First-principles data

r²SCAN+U run on infinite-layer CaCuO2 finished: largest atom-resolved magnetic moment = 0.55 Bohr magnetons, saturation magnetization = 0.00 T [experiment: ordered moment 0.51 μB (for Cu)]
r²SCAN+U run on Ca(VO)2(PO4)2 (Fdd2, orthorhombic) (remark: the magnetic order is undecided) finished: largest atom-resolved magnetic moment = 0.75 Bohr magnetons, saturation magnetization = 0.14 T, energetic preference for ferromagnetism over the lowest-lying alternative ordering = 0.0 meV per magnetic atom [experiment: ordered moment 0.9 μB (powder, for V, 1.8 K, saturation magnetization per V)]
r²SCAN+rVV10 run on La2FeTe4 (C2, monoclinic) finished: largest atom-resolved magnetic moment = 3.36 Bohr magnetons, saturation magnetization = 0.00 T, energetic preference for ferromagnetism over the lowest-lying alternative ordering = -21 meV per magnetic atom
r²SCAN+U run on SrCu3O4 (Cmmm, orthorhombic) finished: largest atom-resolved magnetic moment = 0.63 Bohr magnetons, saturation magnetization = 0.00 T
r²SCAN+U run on SrPbMn2Si2O9 (Pca21) finished: largest atom-resolved magnetic moment = 3.32 Bohr magnetons, saturation magnetization = 0.00 T, energetic preference for ferromagnetism over the lowest-lying alternative ordering = -2.3 meV per magnetic atom
r²SCAN+rVV10 run on YCuNiS4 (Pm, monoclinic) finished: largest atom-resolved magnetic moment = 1.27 Bohr magnetons, saturation magnetization = 0.00 T, modulus of the electron spin polarization P(E_F) = 0.00 %, energetic preference for ferromagnetism over the lowest-lying alternative ordering = -132 meV per magnetic atom
r²SCAN+U run on momoiite (Mn3V2Si3O12) (remark: the magnetic order is undecided) finished: largest atom-resolved magnetic moment = 4.40 Bohr magnetons, saturation magnetization = 1.07 T, energetic preference for ferromagnetism over the lowest-lying alternative ordering = 0.0 meV per magnetic atom
r²SCAN run on CaPd5C3 (P21/c, monoclinic) (remark: the magnetic order is undecided) finished: largest atom-resolved magnetic moment = 0.34 Bohr magnetons, saturation magnetization = 0.06 T, modulus of the electron spin polarization P(E_F) = 41 %, energetic preference for ferromagnetism over the lowest-lying alternative ordering = 0.0 meV per magnetic atom
r²SCAN run on HfMoMn4Al2 (P4/mmm) finished: largest atom-resolved magnetic moment = 3.32 Bohr magnetons, saturation magnetization = 1.07 T, modulus of the electron spin polarization P(E_F) = 12 %, energetic preference for ferromagnetism over the lowest-lying alternative ordering = 11 meV per magnetic atom
r²SCAN+rVV10 run on FeScSe3 (P-1, triclinic) (remark: the magnetic order is undecided) finished: largest atom-resolved magnetic moment = 3.33 Bohr magnetons, energetic preference for ferromagnetism over the lowest-lying alternative ordering = -414 meV per magnetic atom
r²SCAN run on NiPd3Cu2 (P-3m1) (remark: the magnetic order is undecided) finished: largest atom-resolved magnetic moment = 1.21 Bohr magnetons, saturation magnetization = 0.23 T, modulus of the electron spin polarization P(E_F) = 66 %, energetic preference for ferromagnetism over the lowest-lying alternative ordering = 2 meV per magnetic atom
r²SCAN+rVV10 run on Mn3Si2Se6 (P-31c) finished: largest atom-resolved magnetic moment = 4.42 Bohr magnetons, saturation magnetization = 0.24 T, energetic preference for ferromagnetism over the lowest-lying alternative ordering = -59 meV per magnetic atom
r²SCAN+rVV10 run on Co3Sn3As4 (C2/c, monoclinic) finished: largest atom-resolved magnetic moment = 0.56 Bohr magnetons, saturation magnetization = 0.06 T, modulus of the electron spin polarization P(E_F) = 25 %, energetic preference for ferromagnetism over the lowest-lying alternative ordering = 8 meV per magnetic atom
r²SCAN+U run on tetragonal spinel CoV2O4 finished: largest atom-resolved magnetic moment = 2.47 Bohr magnetons, saturation magnetization = 0.16 T, energetic preference for ferromagnetism over the lowest-lying alternative ordering = -55 meV per magnetic atom [experiment: CoV2O4 (cubic spinel, Fd-3m): ordered moment 2.89 μB (for Co, 5 K, neutron powder diffraction); CoV2O4 (spinel, Fd-3m): saturation moment per atom 0.171 μB (4 K)]
r²SCAN+U run on NiAsO3 (P21/c, monoclinic) finished: largest atom-resolved magnetic moment = 1.70 Bohr magnetons, saturation magnetization = 0.00 T, energetic preference for ferromagnetism over the lowest-lying alternative ordering = -6 meV per magnetic atom
r²SCAN run on Co2Pd14S7 (P-43m, cubic) (remark: the magnetic order is undecided) finished: largest atom-resolved magnetic moment = 2.00 Bohr magnetons, saturation magnetization = 0.13 T, modulus of the electron spin polarization P(E_F) = 17 %, energetic preference for ferromagnetism over the lowest-lying alternative ordering = 0.0 meV per magnetic atom
r²SCAN run on Na2TcPb (P4/mmm, tetragonal) (remark: the magnetic order is undecided) finished: largest atom-resolved magnetic moment = 0.12 Bohr magnetons, saturation magnetization = 0.00 T, modulus of the electron spin polarization P(E_F) = 0.00 %, energetic preference for ferromagnetism over the lowest-lying alternative ordering = 0.0 meV per magnetic atom
r²SCAN run on Cs4PaO5 (I4, tetragonal) (remark: the magnetic order is undecided) finished: largest atom-resolved magnetic moment = 0.18 Bohr magnetons, saturation magnetization = 0.05 T, energetic preference for ferromagnetism over the lowest-lying alternative ordering = 0.0 meV per magnetic atom
r²SCAN run on CuPtO2 (Pmmm, orthorhombic) finished: largest atom-resolved magnetic moment = 0.40 Bohr magnetons, saturation magnetization = 0.00 T, modulus of the electron spin polarization P(E_F) = 0.00 %, energetic preference for ferromagnetism over the lowest-lying alternative ordering = -11 meV per magnetic atom
r²SCAN run on Fe5Ir7 (Cmmm, orthorhombic) finished: largest atom-resolved magnetic moment = 3.06 Bohr magnetons, saturation magnetization = 0.16 T, modulus of the electron spin polarization P(E_F) = 8 %, energetic preference for ferromagnetism over the lowest-lying alternative ordering = -64 meV per magnetic atom
r²SCAN run on Y2CoTi2N5 (P-1, triclinic) finished: largest atom-resolved magnetic moment = 2.01 Bohr magnetons, saturation magnetization = 0.00 T, modulus of the electron spin polarization P(E_F) = 0.00 %, energetic preference for ferromagnetism over the lowest-lying alternative ordering = -11 meV per magnetic atom
r²SCAN+rVV10 run on Ti11O18 (P1, triclinic) (remark: the magnetic order is undecided) finished: largest atom-resolved magnetic moment = 0.09 Bohr magnetons, saturation magnetization = 0.01 T, modulus of the electron spin polarization P(E_F) = 8 %, energetic preference for ferromagnetism over the lowest-lying alternative ordering = 1 meV per magnetic atom
r²SCAN+U run on ScTiOsO6 (P42nm, tetragonal) finished: largest atom-resolved magnetic moment = 1.31 Bohr magnetons, saturation magnetization = 0.00 T, energetic preference for ferromagnetism over the lowest-lying alternative ordering = -43 meV per magnetic atom
PBEsol run on Zr4VFe6Al (P-3m1, trigonal) finished: largest atom-resolved magnetic moment = 1.39 Bohr magnetons, saturation magnetization = 0.00 T, modulus of the electron spin polarization P(E_F) = 0.00 %, energetic preference for ferromagnetism over the lowest-lying alternative ordering = -8 meV per magnetic atom
r²SCAN run on V5Si3 (P63/mcm) (remark: the magnetic order is undecided) finished: largest atom-resolved magnetic moment = 0.73 Bohr magnetons, saturation magnetization = 0.21 T, modulus of the electron spin polarization P(E_F) = 3 %
r²SCAN run on RbGdHf2O6 (Cmc21, orthorhombic) finished: largest atom-resolved magnetic moment = 6.90 Bohr magnetons, saturation magnetization = 0.00 T, energetic preference for ferromagnetism over the lowest-lying alternative ordering = -1 meV per magnetic atom